Calculated properties

[r²SCAN shifted to the HSE06 gap] RaSr(O2)2 [C2/m]: refractive index at long wavelengths = 1.77, electronic permittivity = 3.13, refractive index at 589 nm = 1.79, birefringence at long wavelengths = 0.138, birefringence at 589 nm = 0.148, Abbe number = 46
[r²SCAN+rVV10 shifted to the HSE06 gap] triclinic P1 S1 Se3 Y1 [P1̄]: refractive index at long wavelengths = 2.49, electronic permittivity = 6.20, refractive index at 589 nm = 2.67, birefringence at long wavelengths = 0.188, birefringence at 589 nm = 0.219, onset of direct absorption at 1 per μm = 2.79 eV
[r²SCAN+U shifted to the HSE06 gap] hexagonal O9 Rb2 Si3 U1 [P6₃/m]: refractive index at long wavelengths = 1.62, electronic permittivity = 2.64, refractive index at 589 nm = 1.64, birefringence at long wavelengths = 0.019, birefringence at 589 nm = 0.021, Abbe number = 60
[r²SCAN+rVV10 shifted to the HSE06 gap] monoclinic Ca1 Na2 Pu1 Se4 [P2/m]: refractive index at long wavelengths = 2.50, electronic permittivity = 6.26, refractive index at 589 nm = 2.98, birefringence at long wavelengths = 0.318, birefringence at 589 nm = 1.029, onset of direct absorption at 1 per μm = 1.51 eV
[r²SCAN+rVV10 shifted to the HSE06 gap] monoclinic Ba2 N2 S1 [C2/c]: refractive index at long wavelengths = 2.55, electronic permittivity = 6.49, refractive index at 589 nm = 3.01, birefringence at long wavelengths = 0.730, birefringence at 589 nm = 1.225, onset of direct absorption at 1 per μm = 1.51 eV
[r²SCAN shifted to the HSE06 gap] orthorhombic Cd2 F8 Sn1 Zn1 [Cmmm]: refractive index at long wavelengths = 1.68, electronic permittivity = 2.82, refractive index at 589 nm = 1.72, birefringence at long wavelengths = 0.021, birefringence at 589 nm = 0.012, Abbe number = 20
[r²SCAN shifted to the HSE06 gap] orthorhombic Au1 Ca1 P1 [Pnma]: refractive index at long wavelengths = 3.45, electronic permittivity = 11.9, refractive index at 589 nm = 4.47, birefringence at long wavelengths = 0.988, birefringence at 589 nm = 1.117, onset of direct absorption at 1 per μm = 1.26 eV
[r²SCAN+U shifted to the HSE06 gap] monoclinic F4 Mg1 Mn1 [C2/c]: refractive index at long wavelengths = 1.46, electronic permittivity = 2.12, refractive index at 589 nm = 1.46, birefringence at long wavelengths = 0.011, birefringence at 589 nm = 0.011, Abbe number = 91; vs measured: F4 Mg1 Mn1 (phase not stated): refractive index = 1.42 (at 589 nm, middle principal value)
[r²SCAN shifted to the HSE06 gap] tetragonal F4 I1 Na1 [I4/mcm]: refractive index at long wavelengths = 1.66, electronic permittivity = 2.76, refractive index at 589 nm = 1.69, birefringence at long wavelengths = 0.162, birefringence at 589 nm = 0.171, Abbe number = 31
[r²SCAN shifted to the HSE06 gap] monoclinic Ca1 F5 Ir1 [C2/c]: refractive index at long wavelengths = 1.58, electronic permittivity = 2.50, refractive index at 589 nm = 1.60, birefringence at long wavelengths = 0.071, birefringence at 589 nm = 0.098, Abbe number = 34
[r²SCAN+rVV10 shifted to the HSE06 gap] C10H8Cl2HgN2S2 [C2/c]: refractive index at long wavelengths = 1.85, electronic permittivity = 3.42, refractive index at 589 nm = 1.90, birefringence at long wavelengths = 0.191, birefringence at 589 nm = 0.206, Abbe number = 21
[r²SCAN+rVV10 shifted to the HSE06 gap] monoclinic Br4 Cs1 O1 Pa1 [C2/m]: refractive index at long wavelengths = 1.88, electronic permittivity = 3.55, refractive index at 589 nm = 1.94, birefringence at long wavelengths = 0.122, birefringence at 589 nm = 0.147, Abbe number = 23
[r²SCAN shifted to the HSE06 gap] trigonal As1 K1 O6 Ru1 [P312]: refractive index at long wavelengths = 2.43, electronic permittivity = 5.91, refractive index at 589 nm = 2.51, birefringence at long wavelengths = 0.568, birefringence at 589 nm = 0.598, onset of direct absorption at 1 per μm = 1.62 eV
[r²SCAN shifted to the HSE06 gap] cubic Ca8 N4 Se1 [F4̄3m]: refractive index at long wavelengths = 2.70, electronic permittivity = 7.28, refractive index at 589 nm = 1.21, onset of direct absorption at 1 per μm = 1.29 eV, calculated onset above band gap = 0.00 eV, onset of direct absorption at 10 per μm = 1.34 eV
[r²SCAN shifted to the HSE06 gap] rhombohedral strontium hexafluorozirconate [R3̄m]: refractive index at long wavelengths = 1.52, electronic permittivity = 2.31, refractive index at 589 nm = 1.53, birefringence at long wavelengths = 0.029, birefringence at 589 nm = 0.030, Abbe number = 84
[r²SCAN shifted to the HSE06 gap] cubic Ba1 Mg1 O6 Sr1 Te1 [F4̄3m]: refractive index at long wavelengths = 1.87, electronic permittivity = 3.50, refractive index at 589 nm = 1.90, Abbe number = 49, onset of direct absorption at 1 per μm = 4.84 eV, calculated onset above band gap = 0.66 eV
[r²SCAN+rVV10 shifted to the HSE06 gap] monoclinic C₁₄H₁₆O₃ [P2₁/m]: refractive index at long wavelengths = 1.83, electronic permittivity = 3.35, refractive index at 589 nm = 1.97, birefringence at long wavelengths = 0.591, birefringence at 589 nm = 0.871, onset of direct absorption at 1 per μm = 3.11 eV
[r²SCAN shifted to the HSE06 gap] orthorhombic barium tetraborate [Pmn2₁]: refractive index at long wavelengths = 1.74, electronic permittivity = 3.03, refractive index at 589 nm = 1.75, birefringence at long wavelengths = 0.002, birefringence at 589 nm = 0.002, Abbe number = 97; vs measured: BaB4O7 (P21/c): refractive index = 1.666 (powder, at 589 nm, greatest principal value, grain immersion in white light)
[r²SCAN shifted to the HSE06 gap] Zn2GeS4 [I-42m]: refractive index at long wavelengths = 2.33, electronic permittivity = 5.42, refractive index at 589 nm = 2.43, birefringence at long wavelengths = 0.017, birefringence at 589 nm = 0.013, Abbe number = 18
[r²SCAN shifted to the HSE06 gap] trigonal Ba1 O6 Pd1 U1 [P3̄1c]: refractive index at long wavelengths = 2.17, electronic permittivity = 4.70, refractive index at 589 nm = 2.27, birefringence at long wavelengths = 0.199, birefringence at 589 nm = 0.242, Abbe number = 14
[r²SCAN shifted to the HSE06 gap] (NH4)2NaRh(NO2)6 [Fm-3]: refractive index at long wavelengths = 1.82, electronic permittivity = 3.30, refractive index at 589 nm = 1.87, Abbe number = 22, onset of direct absorption at 1 per μm = 4.56 eV, calculated onset above band gap = 0.08 eV; vs measured: refractive index = 1.68
[r²SCAN+rVV10 shifted to the HSE06 gap] orthorhombic Cl8 Ir1 K3 Sn1 [Pmn2₁]: refractive index at long wavelengths = 1.84, electronic permittivity = 3.38, refractive index at 589 nm = 1.89, birefringence at long wavelengths = 0.067, birefringence at 589 nm = 0.093, Abbe number = 23
[r²SCAN shifted to the HSE06 gap] monoclinic Ba1 Cr1 Cu1 S3 [P2₁/m]: refractive index at long wavelengths = 2.71, electronic permittivity = 7.34, refractive index at 589 nm = 3.13, birefringence at long wavelengths = 0.211, birefringence at 589 nm = 0.472, onset of direct absorption at 1 per μm = 1.59 eV
[r²SCAN+rVV10 shifted to the HSE06 gap] K2PdBr4Cl2 [C2/m]: refractive index at long wavelengths = 2.28, electronic permittivity = 5.20, refractive index at 589 nm = 2.92, birefringence at long wavelengths = 0.224, birefringence at 589 nm = 0.638, onset of direct absorption at 1 per μm = 2.03 eV